[HSE06 hybrid DFT] sylvanite (AgAuTe4): calculated band-gap energy = 0.00 eV [observed: band gap = 0 eV (metallic, no gap)]
[DFT-LDA] ZrNbCoSi2 [I-4m2]: electronic density of states near the Fermi level (within about 0.2 eV) = 0.901 states/eV per atom, spin polarization P close to the Fermi level = -3.57 %, largest on-site spin moment = 0.861 μ_B
[r2SCAN+rVV10] C14H8BrFe2NO6S2 [P-1]: Br 4p orbital occupancy per atom = 5.0, barycentre of the filled part of the Br 4p band referenced to the valence band edge Ev = -2.97 eV
[r2SCAN meta-GGA] Ho(SeO3)F [P21/c], at 300 K: intragrain lattice thermal conductivity along a for a grain size of 100 nm = 2.6 W/m-K, lattice thermal conductivity along the b axis within a single 100 nm grain = 2.1 W/m-K, grain-interior phonon thermal conductivity parallel to c at 100 nm grain size = 2.1 W/m-K
[SG4] NiB4 [R-3m, #166] (remark: without LO-TO splitting): top zone-centre optical mode = 960 cm^-1
[DFT (PBEsol)] CrB-type YGe [Cmcm, #63], ε_biax = -0.8% in the (001) plane: softest optical mode frequency at q = 0 (negative if unstable) = 111.4 cm^-1
[r2SCAN+rVV10] CaZnGa2Ge [I-4m2, #119]: calculated band-gap energy = 0.00 eV
[N12] W3Ge [Pm-3n, #223]: atomic volume = 15.2 A^3/atom
[r2SCAN meta-GGA] MoFeP2 [P63/mmc, #194]: ρ × λ (worst axis) = 50.6 ×10⁻¹⁶ Ω m²
[r2SCAN meta-GGA] Ca2MgZn4Ge3 [P-4m2, #115]: real part of the dielectric constant at a wavelength of 633 nm = 8.1, ε2 at 633 nm = 23
[r2SCAN meta-GGA] SrCaRuO4 [I4mm, #107]: N(EF) = 0.24 per eV per atom
[r2SCAN+rVV10 with HSE06 band edges] Al4SbAs3 [P-43m, #215], native As interstitial, defect formation energy minimized over growth conditions: formation energy at the VBM for charge state +1 = 2.91 eV, formation energy at the VBM for charge state 0 = 3.85 eV, formation energy at the VBM for charge state -1 = 4.80 eV
[SevenNet-l3i5 (machine-learned potential)] Ni5AuSn6 [R-3, #148], -2.25% (0001) biaxial strain, out-of-plane dimension fixed: softest optical mode frequency at q = 0 (negative if unstable) = 49.78 cm^-1
[r2SCAN+rVV10] RbGaPaBr6 [P-31c, #163]: Pa 5f orbital occupancy per atom = 1.8, barycentre of the filled part of the Pa 5f band referenced to the valence band edge Ev = -1.26 eV, Br 4p orbital occupancy per atom = 5.3, barycentre of the filled part of the Br 4p band referenced to the valence band edge Ev = -3.42 eV
[HSEsol+SOC] Ca2PtAu [Amm2, #38]: calculated band-gap energy = 0.00 eV
[r2SCAN+rVV10] Rb4SiS4 [P42/nmc, #137]: zz component of the Rb electric-field-gradient tensor in its principal axis system = 3.57 ×10²¹ V/m², EFG asymmetry parameter η at the Rb site = 0.75, magnitude of the Rb quadrupole coupling constant = 11.5 MHz, highest-frequency Rb NQR line = 6.27 MHz, zz component of the Si electric-field-gradient tensor in its principal axis system = 0.41 ×10²¹ V/m², EFG asymmetry parameter η at the Si site = 0.00
[r2SCAN meta-GGA] TiGeSi [Cmcm, #63]: E_f = -0.47 eV atom⁻¹
[r2SCAN meta-GGA] BaIrGe [P213, #198]: zz component of the Ba electric-field-gradient tensor in its principal axis system = -3.11 ×10²¹ V/m², EFG asymmetry parameter η at the Ba site = 0.00, magnitude of the Ba quadrupole coupling constant = 17.7 MHz, highest-frequency Ba NQR line = 8.87 MHz, zz component of the Ge electric-field-gradient tensor in its principal axis system = 12.5 ×10²¹ V/m², EFG asymmetry parameter η at the Ge site = 0.00
[r2SCAN meta-GGA] β-MgMoO4 [C2/m, #12]: rate of change of the top mode's frequency with pressure = 5.8 cm-1/GPa, mode gamma of the highest-energy phonon = 0.54, minimum mode Grüneisen parameter γ_min (ω ≥ 50 cm-1) = -3.6, K = 92 GPa
[r2SCAN meta-GGA] BaNbRhAs2 [I-4m2, #119], (1 0 3) face, a half layer of Rh termination above Nb: work function φ = 3.50 eV
[r2SCAN meta-GGA] Ta2NbRh [P4/mmm]: mean atoms-in-molecules (AIM) charge on Ta = 0.58 e, mean atoms-in-molecules (AIM) charge on Nb = 0.16 e, mean atoms-in-molecules (AIM) charge on Rh = -1.31 e
[r2SCAN meta-GGA] ZrGeO4 [Cmmm], +3% biaxial strain in the (001) plane: softest optical mode frequency at q = 0 (negative if unstable) = 157.6 cm^-1, average high-frequency dielectric constant = 4.537, direction-averaged n(0) = 2.130
[HSE06+SOC] Cu2HgIn2S5 [Cm]: effective mass of electrons = 0.13 m0
[HSE06 hybrid DFT] GeSSe [P-3m1], on the lattice of HfSSe: calculated band-gap energy = 0.92 eV